Task: estimate the r2SCAN+U result for CoBa2SbO6 (I4/mmm) (calculated at 300 K).
Answer: median mean free path Λ of thermal energy carriers 23 nm, κ-weighted median phonon speed 3.2 km/s and median τph (heat carriers) 6.5 ps

Task: estimate the OFR2 result for ZnRhIrTa (I-4m2) (remark: doubtful: it includes the strain energy of another functional's geometry).
Answer: enthalpy of formation -0.60 eV per atom

Q: What does r2SCAN meta-GGA give for PdZnLi2F8 (Cmmm)?
A: The energy separation between the two highest valence bands is 0.67 eV.

Task: estimate the r2SCAN meta-GGA result for In3Pt12W (P4/mmm).
Answer: (ρλ)_max (worst transport axis) 39.5 ×10⁻¹⁶ Ω m² and spin polarization P of the electric current 7 %

Task: estimate the r2SCAN meta-GGA result for Hf2ZrNi4As4 (Pm).
Answer: Hf 5d PDOS at EF (states/eV/Hf atom) 0.23, Zr 4d PDOS at EF (states/eV/Zr atom) 0.24, Ni 3d PDOS at EF (states/eV/Ni atom) 0.17, As 4s PDOS at EF (states/eV/As atom) 0.006 and As 4p PDOS at EF (states/eV/As atom) 0.064

Q: What does r2SCAN meta-GGA give for ZnIr4Sc5 (P4/mmm)?
A: The energy width ΔE of the hyperbolic window is 0.00 eV and the average interband dielectric loss factor ε″ over the 800–2500 nm band is 52.

Task: estimate the r2SCAN+rVV10 result for an Ir (111)/rutile-structured TiO2 (100) stack.
Answer: interfacial distance 1.84 Å

Task: estimate the r2SCAN+rVV10 result for a Zn (0001)/CaZrO3 (001) stack (remark: this method failed a lab check: a work of adhesion's change between two substrates).
Answer: interfacial work of separation 0.74 J m⁻² and work of adhesion (capped at twice the metal surface energy) 0.74 J m⁻²

Q: What does r2SCAN meta-GGA give for NpMg2Na3Se6 (C2/m)?
A: The hole mass along the a-axis is 3.1 m₀, the hole mass along the b-axis is 6.3 m₀ and the hole effective mass perpendicular to the ab plane is 44 m₀.

Task: estimate the r2SCAN meta-GGA result for an AuCa2(0 0 1) slab (Pnma) (Ca-terminated, with Au, Ca and Ca beneath).
Answer: workfunction 2.84 eV

Task: estimate the r2SCAN meta-GGA result for Ga4Sc2La3 (C2/m).
Answer: atomic volume 26.1 Å^3/atom

Task: estimate the r2SCAN meta-GGA result for TaSnSe2 (P63/mmc).
Answer: atomic volume 23.6 Å^3/atom

Task: estimate the r2SCAN+U result for VAs3O9 (Cc).
Answer: elastic tensor component C11 95.2 GPa, elastic tensor component C12 45.3 GPa, elastic tensor component C13 20.4 GPa, elastic tensor component C22 111 GPa, elastic tensor component C23 32.4 GPa and elastic tensor component C33 70.2 GPa

Q: What does r2SCAN+D4 give for C2H6Te2 (C2/c)?
A: The bulk modulus B0 is 9 GPa.

Task: estimate the r2SCAN meta-GGA result for GaRh6Ni (C2/m).
Answer: Vzz at the Ni nucleus -5.49 ×10²¹ V/m², Ni quadrupolar asymmetry parameter ηQ 0.02, magnitude of the Ni quadrupole coupling constant 21.5 MHz, highest pure quadrupole resonance frequency of nickel 10.7 MHz, Vzz at the Ga nucleus -0.78 ×10²¹ V/m² and Ga quadrupolar asymmetry parameter ηQ 0.42

Q: What does PET-MAD-S 1.6 (machine-learned potential) give for La3Ba (P4/mmm)?
A: The lowest zone-center optical phonon frequency (negative if imaginary) is 37.73 cm-1.

Task: estimate the r2SCAN meta-GGA result for Ho3NdS6 (P21/m).
Answer: low-frequency dielectric constant 15.6

Task: estimate the Boltzmann equation in r2SCAN+U result for CuPd4O5 (Ama2) (temperature: 300) (remark: without scattering by electrons or spins).
Answer: r2SCAN+U direction-averaged lattice thermal conductivity κL at 300 K 47.4 W/m-K, lattice thermal conductivity along the least conductive direction at 300 K (BTE, r2SCAN+U) 40.25 W/m-K and r2SCAN+U Boltzmann-transport phonon thermal conductivity anisotropy factor (highest/lowest direction) at T = 300 K 1.30

Q: What does r2SCAN meta-GGA give for Zn7Mg12Ba2 (P-6)?
A: The per-atom electron population of the occupied Ba(5p) states is 6.0, the DOS-weighted average of E − EF over occupied Ba 5p states is -13.69 eV, the per-atom electron population of the occupied Zn(3d) states is 10 and the DOS-weighted average of E − EF over occupied Zn 3d states is -7.39 eV.

Q: What does r2SCAN+D3(BJ) give for Ga2S2Se (R-3m)?
A: The calculated electronic band gap is 0.00 eV.

Task: estimate the r2SCAN meta-GGA result for ScGd3S (Pm-3m).
Answer: total magnetic moment per atom 4.92 μB per atom

Task: estimate the r2SCAN meta-GGA result for Zr2VNi4As4 (Pm).
Answer: total magnetic moment per atom 0.11 μB per atom

Q: What does r2SCAN+rVV10 give for SnB2O3F2 (P31m)?
A: The calculated electronic band gap is 4.99 eV.
As measured, SnB2O3F2 (P31m) has a band gap of 5.1 eV (powder, UV-vis reflectance).

Q: What does HSE06 hybrid DFT give for scandium on the titanium site (Sc_Ti) in Ga2TiZr2 (C2/m) (substitution level 1/7)?
A: The density of states N(E) averaged over approximately EF ± 0.4 eV is 0.598 states/eV per atom.